Ni1 O9 Rh2 Sr3 (P-3m1) | r2SCAN | magnetic ordering temperature in the mean-field approximation: 815 K | θCW: 779 K | magnon bandwidth W: 435 meV
O6 Pt1 Ru2 (P-3m1) | r2SCAN | magnetic ordering temperature in the mean-field approximation: 271 K | min. magnon speed: 12 km s⁻¹
MgTi5Mn4 (P4/mmm) | r2SCAN | magnetic ordering temperature in the mean-field approximation: 1050 K | θCW: 1030 K
double perovskite LiLa2ReO6 | r2SCAN | magnetic ordering temperature in the mean-field approximation: 24 K | θCW: 0.27 K [lab value: Curie-Weiss temperature -204 K]
Li4 O6 Rh1 Zr1 (C2) | r2SCAN | magnetic ordering temperature in the mean-field approximation: 25 K | θCW: 25 K | magnon bandwidth W: 25 meV | spin-wave exchange stiffness D: 52 meV Å² | exchange stiffness constant: 0.18 pJ/m
Ca4 Fe1 O5 (C2/m) | r²SCAN+U | magnetic ordering temperature in the mean-field approximation: 58 K | θCW: -58 K | magnon bandwidth W: 7.5 meV | highest magnon speed: 5.2 km s⁻¹ | min. magnon speed: 0.67 km s⁻¹
Sr8Fe2Ru2O13 (C2/m) | r2SCAN | magnetic ordering temperature in the mean-field approximation: 783 K | θCW: -709 K | magnon bandwidth W: 143 meV | highest magnon speed: 52 km s⁻¹
CaVSi2O6 (C2/c) | r²SCAN+U | magnetic ordering temperature in the mean-field approximation: 329 K | θCW: -330 K | magnon bandwidth W: 57 meV | highest magnon speed: 22 km s⁻¹ | min. magnon speed: 4.1 km s⁻¹